When Ca$_3$Ni$_2$Si$_7$ in No. 65 is calculated with r2SCAN, the interband ε$_2$ at 0.5 eV is 71, the interband ε$_2$ at 0.75 eV is 35, the interband ε$_2$ at 1 eV is 22, the interband ε$_2$ at 1.25 eV is 22, the interband ε$_2$ at 1.5 eV is 23 and the interband ε$_2$ at 2 eV is 16.
When Ni (001) in contact with N-terminated MoN (11$\bar{2}$0) (δ-MoN structure) is calculated with r2SCAN+rVV10, the work of interfacial separation per unit area is 2.64 J/m2, the adhesion work (no more than twice the surface energy of the metal) is 2.64 J/m2, the Young contact angle θ$_Y$ is 95.4 degrees and the equilibrium interfacial distance d$_0$ is 0.875 angstrom.
We ran r2SCAN+U on MgMn5Ti(PO4)6 in P1 and found that its V/N is 12.2 Å^3/atom.
We ran r2SCAN+rVV10 on LaBi$_3$ in No. 221 and found that its nearest-neighbour La–Bi distance is 3.52 angstrom.
We ran r2SCAN on CrSbTe in P213 and found that its pressure derivative of the band gap is 28.7 meV/GPa, its computed band gap volume deformation potential is -1.86 eV, its computed a$_V$ (lowest direct gap) is -1.54 eV, its normalized volume derivative of the magnetic moment, (V/M)(dM/dV) is 0.60 and its B is 65.0 GPa.
We ran r2SCAN + spin-orbit coupling on holes in Zr$_2$N$_2$Se in No. 194 (remark: The undoped crystal's own electrons and holes change the coefficient by 10 μV/K or more up to 10¹⁸ per cm³ at 600 K and up to 10¹⁹ at 900 K, and the second set's often at heavier doping and lower temperature too. Those values hang on the gap, and on giving electrons and holes the same relaxation time. r2SCAN usually makes a gap too narrow) and found that its max. power factor/τ (Seebeck magnitude ≥ 100 μV/K, T = 300 K) is 4.3 ×10¹⁰ W/(m K² s).
We ran r2SCAN on Ta4VRu5 in P4/mmm and found that its ⟨V$_{Bader}$⟩(Ta) is 13.6 Å^3, its ⟨V$_{Bader}$⟩(V) is 9.2 Å^3 and its ⟨V$_{Bader}$⟩(Ru) is 17.8 Å^3.
When ThRh$_2$B$_2$C in No. 139 is calculated with r2SCAN, the computed fundamental gap including spin–orbit effects is 0.00 eV.
We ran r2SCAN on Hf$_3$Pd$_4$Bi$_4$ in No. 121 and found that its energy above the convex hull is 0.0 meV per atom, its cohesive energy of the solid is 4.57 eV per atom, its density ρ is 11.29 g/cc and its formation energy with SOC is -0.465 eV per atom.
We ran r2SCAN on FrTlPb in Cm and found that its Fermi-level DOS including spin-orbit effects is 0.41 per eV per atom.
When monoclinic gold scandium ruthenium oxide Au2ScRuO6 in #10 is calculated with r2SCAN, the ΔE$_f$ is -1.32 eV per atom.
We ran r2SCAN on Ti$_2$CrNi in No. 123 and found that its EFG V$_{zz}$ (Ti) is 1.15 ×10²¹ V/m², its EFG asymmetry parameter η at the Ti site is 0.00, its abs(C$_Q$) for Ti is 6.89 MHz, its highest-frequency Ti NQR line is 1.48 MHz, its EFG V$_{zz}$ (Cr) is 3.25 ×10²¹ V/m² and its EFG asymmetry parameter η at the Cr site is 0.00.
We ran r2SCAN+rVV10 on Pb$_4$Bi$_2$S$_7$ in No. 166 and found that its ΔE$_f$ is -0.57 eV per atom.
When Pt2CoGe in Fmmm is calculated with r2SCAN, the ρ × λ (worst axis) is 82.3 ×10⁻¹⁶ Ω m².
We ran HSE06 + spin-orbit coupling on holes in θ-tantalum nitride and found that its highest power factor normalised by the relaxation time at 300 K is 2.3 ×10¹⁰ W/(m K² s), its highest power factor normalised by the relaxation time at 600 K is 8.9 ×10¹⁰ W/(m K² s) and its highest power factor normalised by the relaxation time at 900 K is 20 ×10¹⁰ W/(m K² s).
We ran a dielectric-dependent hybrid + spin-orbit coupling on KTaO3/LaAl0.5Lu0.5O3 on SrTiO3(001) and found that its hole barrier from KTaO$_3$ into LaAl$_{0.5}$Lu$_{0.5}$O$_3$ is -0.413 eV, its computed energy gap of KTaO$_3$ is 3.854 eV and its computed energy gap of LaAl$_{0.5}$Lu$_{0.5}$O$_3$ is 6.658 eV.
When Rb$_2$AuPuO$_6$ in No. 139 is calculated with r2SCAN+U, the energy above the convex hull is 36 meV per atom and the density ρ is 7.20 g/cc.
We ran DD-RSH-CAM with spin-orbit coupling on bismuth oxyselenide in No. 139 and found that its computed excess of the smallest direct bandgap over the fundamental bandgap at the DD-RSH-CAM level is 0.87 eV.
When PdPtAu2 in P4/mmm is calculated with HSE06, the computed band gap is 0.00 eV.
We ran HSE03 on AgCu3 in P4/mmm (remark: doubtful) and found that its average Fermi velocity is 12.40 10⁵ m/s.
When SrN$_6$ in No. 70 (at 2.5 gigapascals) is calculated with AM05, the lowest optical phonon frequency at Γ (imaginary shown as negative) is 44.60 1/cm.
We ran r2SCAN on Ca$_3$Au$_4$Zn$_4$ in No. 71 and found that its ΔE$_f$ is -0.59 eV per atom.
When CsDyS$_2$ in No. 194 is calculated with LDA+U+SOC, the net magnetization is 1.22 μB per atom.
We ran r2SCAN on LiVO2(TeO3) in P212121 and found that its computed band gap is 2.98 eV.
When Gd$_2$Ni$_2$O$_5$ in No. 9 is calculated with r2SCAN+U, the bulk modulus B$_0$ is 140 GPa.
We ran r2SCAN on Fe$_3$GeC in No. 15 and found that its bulk modulus B$_0$ is 153 GPa.
We ran r2SCAN on V$_3$Fe$_5$Zn$_2$ in No. 65 and found that its V/N is 12.7 Å^3/atom.
When La2MoO6 in P-3 is calculated with r2SCAN, at 300 K with vibrations, the mean atomic volume at T = 300 K (r²SCAN, lattice vibrations included) is 12.83 Å^3/atom. In the lab, La2MoO6 (I-42m) shows a volume of 14.85 Å³/atom (diffraction).
When orthorhombic Pr-Ru-Al compound PrRu2Al10 in #63 is calculated with r2SCAN, the C44 is 75.2 GPa, the C55 is 79.1 GPa and the C66 is 58.9 GPa.
When MgSiF$_6$·6H$_2$O in No. 14 is calculated with r2SCAN+rVV10 shifted to the HSE06 gap, the photon energy hν at the 1 per micron onset of direct absorption is 8.11 eV, the computed blueshift of the absorption onset from the bandgap is 0.16 eV, the photon energy hν at the 10 per micron onset of direct absorption is 10.02 eV, the α$_{dir}$(589 nm) is 0.00 per μm and the ideal solar conversion efficiency of a 0.5 micron thick PV cell without phonon-assisted absorption is 0.0 %.
We ran r2SCAN with HSE06 band edges on N$_{\mathrm{S}}$ in La$_2$Cu$_2$O$_2$TeS in No. 99 (remark: further charges may be stable) and found that its charge-state transition level (0/-) referenced to the VBM is 0.41 eV and its charge-state transition level (0/-) under the CBM is 1.89 eV.
We ran r2SCAN on Pr$_4$O$_4$Se$_3$ in No. 38 and found that its largest linear electro-optic coefficient is 8.45 pm/V, its (n³r)_max is 262 pm/V and its maximum electro-optic figure of merit n³r/ε (ε along the field) is 22.6 pm/V.